Formula  Space group  Method  Remark  Result
C₃H₄N₄Na₂O₇  C2/c  r²SCAN+rVV10  -  E_hull 461 meV/atom; atomization energy per atom 4.39 eV/atom; ρ_calc 2.06 g cm⁻³
Mg2AuGaSe4  I-42m  r²SCAN+rVV10  -  E_hull 77 meV/atom; atomization energy per atom 3.55 eV/atom; ρ_calc 5.24 g cm⁻³; ΔHf (incl. SOC) -0.884 eV/atom
AtLaLi₂O₆  R-3  DFT-r2SCAN  -  E_hull 41 meV/atom; ρ_calc 5.71 g cm⁻³; ΔHf (incl. SOC) -1.672 eV/atom
F₄H₆N₂Sn  P2₁/c  r²SCAN+rVV10  -  E_hull 0.0 meV/atom; atomization energy per atom 3.76 eV/atom; ρ_calc 3.24 g cm⁻³; ΔHf (incl. SOC) -1.406 eV/atom
FFrO₇P₂Si  P2₁  DFT-r2SCAN  -  E_hull 0.0 meV/atom; ρ_calc 4.12 g cm⁻³; ΔHf (incl. SOC) -2.635 eV/atom
CsZnBr3  C2/m  r²SCAN+rVV10  -  E_hull 0.0 meV/atom; atomization energy per atom 2.86 eV/atom; ρ_calc 4.24 g cm⁻³
BaCuO₆Te₂  C2/c  DFT-r2SCAN  -  E_hull 21 meV/atom; atomization energy per atom 4.27 eV/atom; ρ_calc 5.14 g cm⁻³; ΔHf (incl. SOC) -1.513 eV/atom
Cr2PaMoO8  C2  r²SCAN+U  -  E_hull 127 meV/atom; ρ_calc 7.18 g cm⁻³; ΔHf (incl. SOC) -2.615 eV/atom
CuF₇FeNa₂  Cc  r²SCAN+U  -  E_hull 9 meV/atom; ρ_calc 3.60 g cm⁻³
HfK₂S₃  Cmcm  r²SCAN+rVV10  -  E_hull 20 meV/atom; atomization energy per atom 4.68 eV/atom; ρ_calc 3.49 g cm⁻³; ΔHf (incl. SOC) -1.715 eV/atom
Cs4MgCl6  R-3c  r²SCAN+rVV10  -  E_hull 21 meV/atom; atomization energy per atom 3.49 eV/atom; ρ_calc 3.38 g cm⁻³
Sn₃Yb₅  I4/mcm  DFT-r2SCAN  One structure of this formula that might lie lower, Yb5Sn3 (from the Materials Project, space group P6_3/mcm, with 16 atoms in its primitive cell), went uncalculated, so the energy above the hull may be too low  E_hull 11 meV/atom
B₂CaO₆Ru  R-3  DFT-r2SCAN  -  E_hull 69 meV/atom; atomization energy per atom 6.12 eV/atom; ρ_calc 4.06 g cm⁻³
FeMnO₇Sr₃  I4mm  r²SCAN+U  -  E_hull 12 meV/atom; ρ_calc 5.48 g cm⁻³
BaBi₂O₆Sr  P2₁  DFT-r2SCAN  -  E_hull 4 meV/atom; atomization energy per atom 4.53 eV/atom; ρ_calc 7.63 g cm⁻³; ΔHf (incl. SOC) -1.895 eV/atom
Al4SnTe7  Pmn21  r²SCAN+rVV10  -  E_hull 36 meV/atom; atomization energy per atom 3.46 eV/atom; ρ_calc 4.57 g cm⁻³; ΔHf (incl. SOC) -0.449 eV/atom
K2HgSnS4  C2  r²SCAN+rVV10  -  E_hull 0.0 meV/atom; atomization energy per atom 3.19 eV/atom; ρ_calc 4.07 g cm⁻³; ΔHf (incl. SOC) -0.893 eV/atom
AuPSe  Pca2₁  r²SCAN+rVV10  -  E_hull 61 meV/atom; atomization energy per atom 3.40 eV/atom; ρ_calc 7.70 g cm⁻³; ΔHf (incl. SOC) -0.055 eV/atom
F₁₀Pu₃Rb  C2/m  r²SCAN+U  -  E_hull 41 meV/atom; ρ_calc 7.47 g cm⁻³
AcCs₃O₆Sb₂  P-3m1  r²SCAN+rVV10  -  E_hull 0.0 meV/atom; atomization energy per atom 4.58 eV/atom; ρ_calc 5.66 g cm⁻³; ΔHf (incl. SOC) -2.175 eV/atom
O₉Sc₂Ti₄  Cc  r²SCAN+U  -  E_hull 24 meV/atom; ρ_calc 4.23 g cm⁻³
Cs₂F₆FeNa  Fm-3m  r²SCAN+U  -  E_hull 0.0 meV/atom; ρ_calc 4.59 g cm⁻³
Al₂Cu₂SeTe₃  C2  r²SCAN+rVV10  -  E_hull 13 meV/atom; atomization energy per atom 3.72 eV/atom; ρ_calc 5.23 g cm⁻³; ΔHf (incl. SOC) -0.461 eV/atom
Ag₂O₇V₂  C2/c  DFT-r2SCAN  -  E_hull 53 meV/atom; atomization energy per atom 4.81 eV/atom; ρ_calc 4.19 g cm⁻³